When ordered Ba₀.₅Ca₀.₅S [P4/mmm, #123] is calculated with PET-OMAD-S (machine-learned potential), the GH is 30.14 GPa, the modulus of elasticity (Hill average) is 75.52 GPa, the maximum phonon frequency at Γ (simulation cell) is 247.5 cm-1, the mixing energy relative to CaS and BaS in the Fm3̄m structure is 124.5 meV per atom, the ν (Hill average) is 0.253 and the longitudinal sound speed in the polycrystalline material is 5.025 km/s.
When B1 C1 Li2 [R3m, #160] is calculated with r2SCAN+rVV10, the width of the transparency window above the lowest plasmon is 0.37 eV, the spectral bandwidth of optical hyperbolicity is 1.32 eV, the C* is 68, the lightness index L* is 82, the color coordinate a* is -14 and the b* value is 67.
When Cu2 Ga1 [I4/mmm, #139] is calculated with PET-MAD-S 1.6 (machine-learned potential), the volume is 12.5 Å3/atom.
When Co1 F6 K1 Sr1 [C2/m, #12] is calculated with r2SCAN+U, the net magnetization is 0.00 μ_B/atom.
We ran GFN1-xTB (tight binding) on ordered W₀.₇₅Mo₀.₂₅Se₂ [P6̄m2, #187] (under 4 GPa) and found that its harmonic mean of the directional hole effective masses is 0.517 mₑ.
When Al1 Pt3 Si1 Sr1 [P6̄m2, #187] is calculated with GGA-PBE, the theoretical density is 11.08 g/cc, the energy above the lowest-energy combination of other phases is 1 meV per atom, the cohesive energy of the solid is 5.31 eV per atom and the Fermi-level density of states is 0.44 per eV per atom.
When Ca1 Ga1 Tl1 [P6̄m2, #187] is calculated with GGA-PBE, the volume is 25.6 Å3/atom.
We ran Stillinger-Weber (force field) on Cd7 S6 Se1 [R3m, #160] (ε_biax = -1% in the (0001) plane) and found that its strain-induced change in total energy is 2.155 meV per atom and its mean in-plane normal stress in the tension-positive convention is -1.386 GPa.
We ran GGA-PBEsol on ordered Ti₀.₂₅Zr₀.₇₅N [P4/mmm, #123] and found that its electron-phonon resistivity at 300 K is 21.5 μΩ·cm.
When Pb4Al2O7 [P-3m1] is calculated with a calculation of effective masses (r2SCAN on HSE06's structure, without spin-orbit coupling), the hole effective mass in the lightest direction is 0.47 mₑ, the hole effective mass in the heaviest direction is 4.24 mₑ, the splitting between the top two valence bands at the VBM is 0.39 eV, the smallest vertical gap to the next band up among states near the conduction band edge is 1.45 eV and the smallest energy separation to the next band among states near the valence band maximum is 0.31 eV.
When Nb3 Ru4 Sc1 [R3̄m, #166] is calculated with r²SCAN, the largest atom-resolved magnetic moment is 0.17 μB, the magnetization is 0.04 T, the Fermi-level spin polarization magnitude is 47 % and the energy of the lowest non-ferromagnetic order relative to the ferromagnetic state is 1 meV per magnetic atom.
We ran HSE06 on ZnCl2 [Pbcn] and found that its calculated bandgap energy is 4.24 eV.
When BaCaBi2 [Imm2] is calculated with r²SCAN, the volume is 39.6 Å3/atom.
When Ge1 Pt1 Zr1 [F4̄3m, #216] is calculated with GGA-PBEsol, the volume is 19.2 Å3/atom. As measured, Ge1 Pt1 Zr1 (Pnma) has a volume of 16.91 Å³/atom (295 K, diffraction).
When Au2 Ba1 O8 Sr4 [I4/mmm, #139] is calculated with r2SCAN, averaged at 300 K, the average hole effective mass is 1.70 mₑ.
When magnesite (MgCO3) [R-3c] is calculated with GGA-PBEsol, the GH is 67.32 GPa, the modulus of elasticity (Hill average) is 168.7 GPa, the elastic tensor component C11 is 257.6 GPa, the elastic tensor component C12 is 76.63 GPa, the elastic tensor component C13 is 60.98 GPa and the elastic tensor component C33 is 150.3 GPa. Experiment gives it a shear modulus of 68 GPa (magnesite, single crystal, 298 K, isotropic average), a Young's modulus of 169.7 GPa (magnesite), a C11 of 259 GPa (magnesite, 298 K), a C12 of 75.6 GPa (ultrasonic), a C13 of 58.8 GPa (magnesite, 298 K) and a C33 of 156 GPa (magnesite, 298 K).